Computed values

r2SCAN+SOC gives n-type carriers in C15 Au2Bi (remark: The undoped crystal's own electrons and holes change the coefficient by 10 μV/K or more up to 10²¹ per cm³ at 300 K, up to 10²¹ at 600 K and up to 10²¹ at 900 K, and the second set's often at heavier doping and lower temperature too. Those values hang on the overlap, and on giving electrons and holes the same relaxation time. r2SCAN can close a real gap) a thermopower at room temperature for a doping level of 1e+18 cm⁻³ of 0 μV K⁻¹, a thermopower at room temperature for a doping level of 1e+19 cm⁻³ of 0 μV K⁻¹, a thermopower at room temperature for a doping level of 1e+20 cm⁻³ of 0 μV K⁻¹ and a thermopower at room temperature for a doping level of 1e+21 cm⁻³ of -1 μV K⁻¹.

hybrid DFT (HSE06) gives NaLiZnTe2 [P3m1] a reciprocal of the direction-averaged inverse hole effective mass of 0.438 mₑ, a shear modulus (VRH average) of 13.88 GPa, a polycrystalline Young's modulus (Hill) of 35.44 GPa, an elastic tensor component C11 of 56.98 GPa, an elastic tensor component C12 of 20.99 GPa and an elastic tensor component C13 of 12.29 GPa.

DFT (r2SCAN) gives the (10-11) surface of ZrTiN2 [R-3m] (ending in half a plane of Zr over N) a surface formation energy of 2.43 J/m2.

r2SCAN+rVV10 gives ScIn2S4 [#1] a net magnetization of 0.00 μ_B/atom.

DFT (r2SCAN) gives Ce4Fe3B6 [#166] a maximum local magnetic moment of 3.13 μB, a saturation magnetic polarisation Js of 0.00 T and an absolute spin polarisation at the Fermi level of 0.00 %.

r2SCAN+rVV10 shifted to the HSE06 gap predicts that Cs3Ca2MgCl9 [#164] has a RI (long-wavelength limit) of 1.69, a high-frequency relative permittivity of 2.84, a refractive index at 589 nm of 1.71, a birefringence in the long-wavelength limit of 0.000, an optical anisotropy Δn (589 nm) of 0.000 and an Abbe number (νd) of 48.

DFT (r2SCAN) gives MgHgS2 [Cm] a max. longitudinal piezo coefficient e of 0.50 C/m2, a maximum longitudinal piezoelectric strain constant of 9.5 pC/N, a maximum shear piezoelectric coefficient d of 17.0 pC/N, an absolute hydrostatic piezoelectric constant dh of 0.6 pC/N, a maximum longitudinal piezoelectric voltage coefficient of 92.3 mV m/N and a maximum k_t² of 2.7 %.

hybrid DFT (HSE06) predicts that gallium selenite [#176] has a calculated minimum direct energy gap of 5.70 eV and a calculated band gap in the presence of spin-orbit coupling of 5.66 eV.

DFT (r2SCAN) predicts that Cd5SSeTe3 [R3m] (on the lattice of Hg5SSeTe3) has a calculated smallest valence-to-conduction band gap at the same k-point of 0.569 eV.

DFT (r2SCAN) predicts that Fe6RhPt [#123] has an unscreened Drude ħω_p of 5.58 eV, a lowest unscreened intraband plasma energy over electric-field directions of 5.50 eV, a localised surface plasmon Q factor (−ε1/ε2) for 633 nm light of 0.21, a percentage of solar radiation absorbed by an opaque slab of 36 %, a daylight transmittance of a 10 nm film of 23 % and a spectral extent of optical hyperbolicity of 0.00 eV.

r2SCAN+rVV10 predicts that Ba2AgNpS5 [Cmc21] has a formation energy of -1.74 eV/atom.

DFT (r2SCAN) predicts that Al2TeO6 [#150] has a formation energy of -2.31 eV/atom.

DFT (r2SCAN) gives Ba2Au6SnSb [#12] a volume-normalised absorption cross-section of a small spherical particle in water over 400–700 nm of 25 μm²/μm³ and a volume-normalised absorption cross-section of a small spherical particle in water over 700–1350 nm of 5.1 μm²/μm³.

DFT-PBEsol gives CoPdNi2 [#187] an elastic tensor component C12 of 167.8 GPa, an elastic tensor component C13 of 140.3 GPa, an elastic tensor component C33 of 373.2 GPa, an elastic tensor component C44 of 59.74 GPa, a highest spin magnetic moment among all atomic sites of 1.823 μB and a ν (Hill average) of 0.334.

r2SCAN+rVV10 predicts that La6SbAs2P3 [#12] has a reflectance dip wavelength of 520 nm and a reflectivity at the dip wavelength of 30 %.

DFT (r2SCAN) predicts that SrSnV2O8 [#15] has a square root of the per-axis mean-square displacement (MSD) of Sr at 298 K of 0.107 Å, a square root of the per-axis mean-square displacement (MSD) of Sn at 298 K of 0.076 Å, a square root of the per-axis mean-square displacement (MSD) of V at 298 K of 0.080 Å and a square root of the per-axis mean-square displacement (MSD) of O at 298 K of 0.107 Å.

r2SCAN with HSE06 band edges gives N on O's site in CaC2O4 [Pmna] (site 8i at 0.18 0.05 0.39) a ZPL energy for hole capture by the -1 charge state of 3.06 eV, a Franck–Condon relaxation energy on hole trapping by the -1 charge state of 1.02 eV, a mean phonon energy Eph for capture of a hole by the -1 charge state of 94 meV, a lower limit on the Huang–Rhys factor for hole capture by a center of charge -1 of 10.9, a classical barrier height Eb for nonradiative h⁺ capture at q = -1 of 1.01 eV and a luminescence band maximum for radiative capture of a hole by the defect with charge -1 of 2.03 eV.

DFT (r2SCAN) predicts that YHg [#221] has a bulk modulus of 73 GPa.

rVV10 gives TlCdFCl2 [#11] a shear modulus (VRH average) of 8.75 GPa, a polycrystalline Young's modulus (Hill) of 23.38 GPa and a ν (Hill average) of 0.335.

DFT (r2SCAN) predicts that Ba4Ru3O10 [Cmce] has a length of lattice vector a of 5.780 Å, a cell length b of 13.270 Å and a c-axis lattice parameter of 13.106 Å. When it is measured, a = 5.759, b = 13.228, c = 13.034 Å (single crystal, 20 K, synchrotron single-crystal X-ray diffraction, on the paper's own axes).

DFT (r2SCAN) predicts that Y4PtZn2Al [R-3m] has an unscreened Drude ħω_p of 3.58 eV, a lowest unscreened intraband plasma energy over electric-field directions of 3.51 eV, an energy of the lowest-lying plasmon of 12.87 eV, a percentage of solar radiation absorbed by an opaque slab of 45 %, a daylight transmittance of a 10 nm film of 28 % and a spectral extent of optical hyperbolicity of 0.00 eV.

PET-OMat-S (machine-learned potential) predicts that lutetium dicarbide [#15] has a volume of 13.0 Å^3/atom.

DFT (r2SCAN) predicts that AlTa3N6 [#8] has a calculated density of 7.94 g cm⁻³, a formation energy ΔEcp relative to the most competing phases of 118 meV per atom and an atomisation energy per atom of 6.85 eV/atom.

r2SCAN shifted to the HSE06 gap predicts that WCr2Si6 [#21] has a calculated energy difference ΔE (absorption onset minus band gap) of 0.42 eV, a direct absorption onset at α = 10 μm⁻¹ of 1.75 eV, a direct-transition absorption coefficient α(589 nm) of 21 per μm and an ideal solar cell efficiency η (thickness L = 0.5 μm, direct absorption) of 22.1 %.

r2SCAN+rVV10 shifted to the HSE06 gap predicts that C5H5O2N3 [#11] has a direct absorption onset at α = 1 μm⁻¹ of 5.35 eV, a calculated energy difference ΔE (absorption onset minus band gap) of 0.12 eV, a direct absorption onset at α = 10 μm⁻¹ of 5.59 eV, a direct-transition absorption coefficient α(589 nm) of 0.00 per μm and an ideal solar cell efficiency η (thickness L = 0.5 μm, direct absorption) of 0.0 %.

DFT (r2SCAN) gives CaLa2Cu2 [#127] a R at λ = 450 nm of 47 %, a R at λ = 550 nm of 57 %, a R at λ = 633 nm of 61 % and a R at λ = 650 nm of 63 %.

r2SCAN+rVV10 predicts that C12H22CdCl2N4S2 [#2] has a bulk modulus of 17 GPa.

DFT (r2SCAN) predicts that a neutral germanium vacancy in chalcopyrite magnesium germanium phosphide (Ge-rich) (remark: ends as P on Ge's site beside a vacancy of P) has a ΔM_net of 0.0 μB.

DFT-PBEsol gives Na2CoSn5 [#5] a calculated density of 5.80 g cm⁻³, a formation energy ΔEcp relative to the most competing phases of 136 meV per atom and a density of states at the Fermi level of 0.46 per eV per atom.

HSE06+SOC gives n-type carriers in ordered Mg0.5Hg0.5O [#166] a maximum PF/τ at room temperature of 21 ×10¹⁰ W/(m K² s), a maximum PF/τ at 600 K of 49 ×10¹⁰ W/(m K² s) and a maximum PF/τ at 900 K of 78 ×10¹⁰ W/(m K² s).

r2SCAN+SOC predicts that holes in Sr2YNbO6 [P21/c] (remark: The holes are so heavy that they may hop rather than move in bands, which the calculation assumes) has a thermopower at room temperature for a doping level of 1e+18 cm⁻³ of 801 μV K⁻¹, a thermopower at room temperature for a doping level of 1e+19 cm⁻³ of 603 μV K⁻¹, a thermopower at room temperature for a doping level of 1e+20 cm⁻³ of 405 μV K⁻¹ and a thermopower at room temperature for a doping level of 1e+21 cm⁻³ of 207 μV K⁻¹.

DFT (r2SCAN) predicts that the (001) surface of sodium hydride [#225] (9.6 Å film) has a film thickness t from the outermost nuclear positions of 7.213 Å and a closest atom–atom distance of 2.388 Å.